First-principles data

FeRh$_2$Pt$_3$ in Cm, keeping the FeCo$_2$Pt$_3$ lattice / r²SCAN (remark: doubtful) / density of states within about 0.2 eV of the Fermi level: 1.114 states/eV per atom / spin polarisation near the Fermi level: -4.49 % / largest spin moment on one atom: 3.055 μB
Ti$_2$Pt$_9$Pd in P4/mmm, Cu substituting for Pt (CuPt) (site 3 of 4), 1 of 18 replaced / r²SCAN / lattice constant a: 3.909 Å / lattice constant c: 11.76 Å / mean distance from the doped site to its 12 nearest neighbours: 2.721 Å / change in volume per atom: -0.795 %
Gd$_4$GeO$_8$ in Pnma / r²SCAN / electron density of states mass: 0.57 m_e / effective density of conduction states at 300 K: 1.1e+19 per cm³ / distance to the next conduction band of its spin: 0.14 eV / hole mass: 2.5 m_e / hole density of states mass: 7.1 m_e / effective density of valence states at 300 K: 4.8e+20 per cm³
La$_4$ZnSn$_8$ in Pmm2 / r²SCAN (remark: metallic, and in good metals electrons carry most of the heat) / bulk over shear modulus: 1.70 / longitudinal sound speed: 3.79 km/s / transverse sound speed: 2.18 km/s / mean sound speed: 2.42 km/s / Debye temperature: 235 K / minimum lattice thermal conductivity: 0.48 W/(m K)
HfZrSbAs in P6$_3$mc / r²SCAN / quadrupole coupling size (Zr): 9.55 MHz / highest NQR line (Zr): 2.86 MHz / field gradient Vzz (Sb): -3.28 ×10²¹ V/m² / field gradient's asymmetry (Sb): 0.00 / quadrupole coupling size (Sb): 43.1 MHz / highest NQR line (Sb): 12.9 MHz
CuMnHfS$_4$ in Imma / r²SCAN / formation energy: -1.2 eV/atom
Ca8Mn5Ti3O24 in P4/mmm / r²SCAN / Curie Weiss temperature: -352 K
Ba2Au3ZnSn4 in P-4m2 / r²SCAN / quadrupole coupling size (Zn): 9.45 MHz / highest NQR line (Zn): 2.84 MHz
CrB-type ZrPd / rVV10 / formation energy: -0.6 eV/atom [expt.: ZrPd (Cm): formation enthalpy = -122.6 kJ/mol (high-temperature mixing calorimetry at 1400 K)]
Ag$_5$F$_2$ in C2/m / r²SCAN / formation energy: -0.7 eV/atom
LiBa$_2$GaO$_4$ in P2$_1$/m / r²SCAN / formation energy: -2.6 eV/atom
MoMn$_3$Ni$_{12}$ in P4/mmm / r²SCAN / mean Bader charge (Mo): 0.77 e / mean Bader charge (Mn): 0.69 e / mean Bader charge (Ni): -0.24 e
Tl$_2$OsCl$_2$F$_4$ in C2/m / r²SCAN / formation energy: -1.6 eV/atom
AgPtPS$_2$ in Cmc2$_1$ / HSE / calculated least direct gap: 1.32 eV / calculated band gap with spin-orbit coupling: 0.96 eV / calculated least direct gap with spin-orbit coupling: 1.37 eV
Ba4SrInGa5 in P-6m2 / r²SCAN / nearest neighbours (Ga–Ga): 2.62 Å / nearest neighbours (Ba–Ga): 3.52 Å / nearest neighbours (Sr–In): 3.52 Å
MnZn$_2$Ga in P4/mmm / r²SCAN / density: 7.59 g/cm³ / energy above competing phases: -2 meV/atom / cohesive energy: 2.38 eV/atom / states at Fermi level: 0.31 per eV per atom
VRuAs in F$\bar{4}$3m, electron carriers / r²SCAN+SOC (remark: The undoped crystal's own electrons and holes change the coefficient by 10 μV/K or more up to 10¹⁹ per cm³ at 600 K and up to 10²⁰ at 900 K, and the second set's often at heavier doping and lower temperature too. Those values hang on the gap, and on giving electrons and holes the same relaxation time. r2SCAN usually makes a gap too narrow. HSE06 gives these bands a gap of 1.08 eV) / Seebeck coefficient at 900 K (doping 1e+18 per cm³): -39 μV/K / Seebeck coefficient at 900 K (doping 1e+19 per cm³): -104 μV/K / Seebeck coefficient at 900 K (doping 1e+20 per cm³): -296 μV/K / Seebeck coefficient at 900 K (doping 1e+21 per cm³): -193 μV/K
Fe$_7$SnN$_2$ in P4/mmm / r²SCAN / electrons per atom (filled shells, N 2p): 4.4 / band centre from the Fermi level (filled shells, N 2p): -6.68 eV
Y$_2$Pd$_2$O$_5$ in P4$_2$/m / r²SCAN / electron density of states mass: 1.6 m_e / effective density of conduction states at 300 K: 5.2e+19 per cm³ / distance to the next conduction band: 0.98 eV / hole mass: 3.3 m_e / hole density of states mass: 4.9 m_e / effective density of valence states at 300 K: 2.7e+20 per cm³
Ba$_2$LaIn$_2$Bi$_4$ in C2/m / r²SCAN+rVV10 / electrons per atom (filled shells, Ba 5p): 6.0 / band centre from the Fermi level (filled shells, Ba 5p): -14.70 eV / electrons per atom (filled shells, La 5d): 2.0 / electrons per atom (filled shells, La 4f): 0.2 / band centre from the Fermi level (filled shells, La 4f): -1.46 eV / electrons per atom (filled shells, In 5s): 1.3
TaMnSi in P$\bar{6}$2m / r²SCAN / log moment slope with log volume: 2.38 / hydrostatic bulk modulus: 170 GPa
La$_2$Sc$_2$Si$_2$C in I4/mmm / r²SCAN / quadrupole coupling size (Sc): 54.9 MHz / highest NQR line (Sc): 11.8 MHz / field gradient Vzz (Si): -0.02 ×10²¹ V/m² / field gradient Vzz (C): 0.63 ×10²¹ V/m² / field gradient's asymmetry (C): 0.00
Ta$_3$H$_2$ in C2/m / r²SCAN / plasma frequency: 5.06 eV / rms Fermi velocity: 5.57 ×10⁵ m/s / resistivity times mean free path: 12.2 ×10⁻¹⁶ Ω m² / lowest plasma frequency: 4.74 eV / highest plasma frequency: 5.42 eV / resistivity times mean free path along best axis: 10.8 ×10⁻¹⁶ Ω m²
CoSi$_2$/InAlAs$_2$ (110) contact / r²SCAN with HSE06 band edges (remark: this method failed a lab check: a barrier's change between two contacts on one III–V crystal; this method failed a lab check: a barrier's change between two nitrides or other such compounds on Si or Ge) / electron barrier: 0.471 eV / hole barrier: 0.889 eV
HfPt$_9$Sn$_2$ in P4/mmm, neutral Hf-on-Pt antisite defect (HfPt) (site 2 of 4), 24-atom supercell, referenced to the pure elements / GGA-PBEsol / formation energy: -0.8 eV
GdSbO$_4$ in P2/c / optB86b-vdW+U / magnetic moment: 1.2 μB/atom
indium(III) telluride in I4$_1$md / r²SCAN+rVV10 / electron mass (in the ab plane): 0.43 m_e / electron mass (along c): 0.45 m_e [expt.: In2Te3 (F-43m): electron mass = 0.7 m_e (300 K); In2Te3 (α, cubic, F-43m): electron mass = 0.7 m_e]
MgIrO4 in Pnc2 / r²SCAN / elastic constant (C11): 287 GPa / elastic constant (C12): 99.4 GPa / elastic constant (C13): 87.7 GPa / elastic constant (C22): 205 GPa / elastic constant (C23): 150 GPa / elastic constant (C33): 321 GPa
Li$_2$CaMgBr$_6$ in R3 / r²SCAN+D3(BJ) / mean electronic relative permittivity: 3.187 / long-wavelength refractive index (mean over directions): 1.785 / birefringence (extraordinary less ordinary index): 0.004
C40 CrSi2 in P6222, interstitial H, in the growth that favours it most / r²SCAN with HSE06 band edges / formation energy with Fermi level in mid gap: 2.46 eV
MgLa$_2$ZrO$_6$ in R$\bar{3}$ / GGA-PBEsol / formation energy: -3.4 eV/atom
PtNi$_3$Al$_4$ in Im$\bar{3}$m / OFR2 / volume: 12 Å³/atom